DFT results

HSE run on GdScO3 in Pnma finished: wavenumber of the lowest-lying optical phonon at the Brillouin zone centre (negative if imaginary) = 84.70 1/cm
r²SCAN run on ScCu7O12 in Im-3, ε_biax = -1.5% in the (110) plane finished: volumetric mass density = 6.184 g/cm3, avg. NN distance r_NN = 1.896 angstrom, smallest first-neighbour distance of oxygen = 1.846 angstrom, longest O bond length in the first coordination shell = 1.942 angstrom, perpendicular strain ε_⊥ along the (110) normal = 1.541 %
r2SCAN+D3(BJ) run on C10H8N2S in P-1, at p = 1.5 GPa (remark: without LO-TO splitting) finished: highest Γ-point phonon frequency = 3240 1/cm
r²SCAN run on Mg2Se3O8 in C2/c finished: lattice vibrational free energy at 50 K = 70 meV per atom, lattice vibrational free energy at 100 K = 68 meV per atom, lattice vibrational free energy at 200 K = 59 meV per atom, lattice vibrational free energy at 298 K = 42 meV per atom, lattice vibrational free energy at 600 K = -44 meV per atom, lattice vibrational free energy at 1000 K = -212 meV per atom
r2SCAN+rVV10 run on C20H36BrCuN4 in I-4m2 finished: elastic shear modulus = 4.3 GPa, E-modulus = 11.4 GPa, Poisson ratio = 0.34, volumetric mass density = 1.26 g/cm3, bulk modulus B = 11.4 GPa, universal anisotropy index A^U = 0.51
r2SCAN + spin-orbit coupling run on Hg4Te2SeS in I-42m, positive charge carriers (holes) (remark: The undoped crystal's own electrons and holes change the coefficient by 10 μV/K or more up to 10¹⁹ per cm³ at 300 K, up to 10²⁰ at 600 K and up to 10²⁰ at 900 K, and the second set's often at heavier doping and lower temperature too. Those values, of which some even have their sign reversed, hang on the gap, and on giving electrons and holes the same relaxation time. r2SCAN usually makes a gap too narrow. HSE06 gives these bands no gap) finished: absolute Seebeck coefficient S(T = 900 K) at doping level N = 1e+18 cm⁻³ = -37 μV/K, absolute Seebeck coefficient S(T = 900 K) at doping level N = 1e+19 cm⁻³ = -10 μV/K, absolute Seebeck coefficient S(T = 900 K) at doping level N = 1e+20 cm⁻³ = 158 μV/K, absolute Seebeck coefficient S(T = 900 K) at doping level N = 1e+21 cm⁻³ = 107 μV/K
r²SCAN run on Cu6GaSi in P-6m2 finished: worst-axis ρ_0λ = 9.39 ×10⁻¹⁶ Ω m²
r²SCAN run on CsV3O6(TeO3)2 in P63 finished: convex hull distance ΔE_hull = 4 meV per atom, cohesive energy per atom = 5.00 eV/atom, volumetric mass density = 4.68 g/cm3, formation energy per atom including spin-orbit coupling = -2.035 eV/atom
r²SCAN run on ZrNi2 in Fd-3m finished: density of states at the Fermi energy = 0.97 per eV per atom
r²SCAN run on Ba2Bi2O5 in P21/c finished: ε(0) = 36.8
r²SCAN run on MgWN2 in P21/m finished: net magnetization = 0.00 μB per atom
r2SCAN with HSE06's shift run on amorphous Si56Y36Al8 oxide (remark: a learned potential made the glass) finished: theoretical E_Tauc = 6.412 eV, refractive index (633 nm) = 1.701
r2SCAN+rVV10 run on C8H14Cl5InN6O3 in P-1 finished: theoretical energy gap = 3.31 eV
the study of doping limits (r2SCAN+rVV10, against HSE06's band edges) run on LiMg2Al9Sb8Te4 in I222 finished: p-type pinning level E_pin − E_VBM = 0.86 eV, n-type Fermi-level pinning position below the conduction band edge = 0.65 eV, minimum of the electron and hole doping limits = 0.65 eV
GGA-PBEsol run on Ti6Mn3TlSn2 in Cmmm finished: wavenumber of the lowest-lying optical phonon at the Brillouin zone centre (negative if imaginary) = 72.65 1/cm
r2SCAN+rVV10 run on Cs2Sn2SeS2 in C2/m finished: average Bader volume of Cs = 36.6 Å3, average Bader volume of Sn = 26.1 Å3, average Bader volume of Se = 36.5 Å3, average Bader volume of S = 34.6 Å3
MGGAC run on Cs3SO4H in P-43m finished: electron band mass = 0.58 m_e
r2SCAN+U run on W4O4(PO4)5 in Cc finished: B_0 = 55 GPa
r²SCAN run on Ce2Sc2Si2O in I4/mmm finished: E_f = -1.52 eV/atom
r²SCAN run on MnFeGa in P4/mmm finished: volumetric mass density = 7.73 g/cm3, decomposition energy ΔE_d (compound minus competing phases) = 29 meV per atom, cohesive energy per atom = 3.72 eV/atom, density of states at the Fermi level = 0.38 per eV per atom
r²SCAN run on Lu15ScO24 in C2, at 300 kelvin finished: cubic-to-harmonic force ratio in percent at classical thermal displacements = 14, Γ_4ph as a percentage of Γ_total for heat-carrying phonons = 2, wave-like tunneling share of κ_L in percent = 5
HSE run on Ca2Ta2O7 in C2/m, interstitial H finished: E(−/+) - E_VBM = 4.39 eV, E_CBM - E(−/+) = 1.86 eV
r2SCAN+rVV10 run on Ca3BiP in Pnma finished: bandgap pressure coefficient α_P = 56.5 meV/GPa, theoretical hydrostatic deformation potential of the gap (dE_g/dlnV) = -2.34 eV, theoretical dE_g^dir/d ln V = -2.34 eV, bulk modulus B = 41.3 GPa
HSE run on NH4AgMg2F6 in I-42m finished: theoretical energy gap = 5.18 eV
vdW-DF-cx run on P2Te2S in R-3m (remark: doubtful) finished: electron band mass = 0.10 m_e
r²SCAN run on ScAgAl2 in P4/mmm finished: theoretical energy gap = 0.00 eV
r²SCAN run on LaPd5Sn2 in Immm finished: V/N = 19.7 Å³/atom
r²SCAN run on U2OsAl3 in P63/mmc, Mössbauer signal from 189Os nuclei finished: δ(Os) relative to the ¹⁸⁹Ir source = -0.53 mm/s
DFT-LDA run on rock-salt CaO in Fm-3m finished: V/N = 13.0 Å³/atom [experiment: volume = 13.92 Å³/atom (298 K, diffraction)]
r²SCAN run on zinc indate (ZnIn2O4) in Pnma, at 300 kelvin finished: cubic-to-harmonic force ratio in percent at classical thermal displacements = 17, Γ_4ph as a percentage of Γ_total for heat-carrying phonons = 6, wave-like tunneling share of κ_L in percent = 7
r2SCAN+rVV10 run on Ag4Sb3Te8 in C2/m finished: 4d-projected local density of states at the Fermi level per eV per silver atom = 0.14, 5s-projected local density of states at the Fermi level per eV per antimony atom = 0.083, 5p-projected local density of states at the Fermi level per eV per antimony atom = 0.28, 5s-projected local density of states at the Fermi level per eV per tellurium atom = 0.017, 5p-projected local density of states at the Fermi level per eV per tellurium atom = 0.50
a dielectric-dependent hybrid + spin-orbit coupling run on interface of La0.5Y0.5AlO3 with BiAlO3, strained to BiAlO3 (001) finished: valence band offset (La0.5Y0.5AlO3 relative to BiAlO3) = -1.265 eV, theoretical band gap of La0.5Y0.5AlO3 = 6.631 eV, theoretical band gap of BiAlO3 = 2.973 eV